First-principles data

Bi2ZnTiO6 in P4mm was studied in HSE06+D3, where its computed direct band gap equals 3.44 eV, its crystallographic density Dx equals 8.02 g/cm3 and its energy relative to the most stable decomposition products equals 67 meV/atom. Within hybrid DFT (HSE06), BiThO3(IO3) in Pbca is found to have a computed direct band gap of 4.18 eV. Na2FeScO4 in P2/m was studied in hybrid DFT (HSE06), where its computed direct band gap equals 3.74 eV. K2CdSiTe4 in I-42m was studied in hybrid DFT (HSE06), where its computed direct band gap equals 1.80 eV. scacchite (manganous chloride) was studied in hybrid DFT (HSE06), where its computed direct band gap equals 5.10 eV. Within hybrid DFT (HSE06), Sm3WO6(BO3) in P63 (remark: 4f levels left out) is found to have a computed direct band gap of 4.93 eV. Within hybrid DFT (HSE06), SrLuCuSe3 in Cmcm is found to have a computed direct band gap of 2.22 eV, a crystallographic density Dx of 6.50 g/cm3 and an energy relative to the most stable decomposition products of -42 meV/atom. Within hybrid DFT (HSE06), InAlO2 in P213 is found to have a computed direct band gap of 2.88 eV, a crystallographic density Dx of 4.45 g/cm3 and an energy relative to the most stable decomposition products of 223 meV/atom. Pb3MgNb2O9 in P-3m1 was studied in hybrid DFT (HSE06), where its computed direct band gap equals 3.69 eV. Experimentally, Pb3MgNb2O9 (alloy, Pm-3m) has a band gap of 3.41 eV (spectroscopic ellipsometry). In3AsSe3 in Cm was studied in r2SCAN+rVV10, where its computed direct band gap equals 0.99 eV. Within hybrid DFT (HSE06), wurtzite GaN in P63mc is found to have a computed direct band gap of 3.20 eV and a computed band gap including spin-orbit coupling of 3.19 eV. Experiment gives it a band gap of 3.42 eV (wurtzite, 300 K) and a band gap of 3.5 eV (wurtzite). Within hybrid DFT (HSE06), LuAgTe2 in P-421m is found to have a computed direct band gap of 1.46 eV. Within r2SCAN+rVV10, Rb2NiCl6 in P-3m1 is found to have a computed direct band gap of 0.83 eV. lithium iodide in P3m1 was studied in hybrid DFT (HSE06), where its computed direct band gap equals 4.24 eV, its crystallographic density Dx equals 3.41 g/cm3 and its energy relative to the most stable decomposition products equals 99 meV/atom. Experimentally, LiI (Fm-3m) has a band gap of 5.9 eV and a density of 4.06 g/cm³ (298 K). Li4AgI5 in I-4 was studied in HSEsol, where its computed direct band gap equals 4.50 eV, its crystallographic density Dx equals 3.99 g/cm3 and its energy relative to the most stable decomposition products equals 1 meV/atom. Within r2SCAN+U, Mn2F5 in Cmcm is found to have a computed direct band gap of 0.93 eV.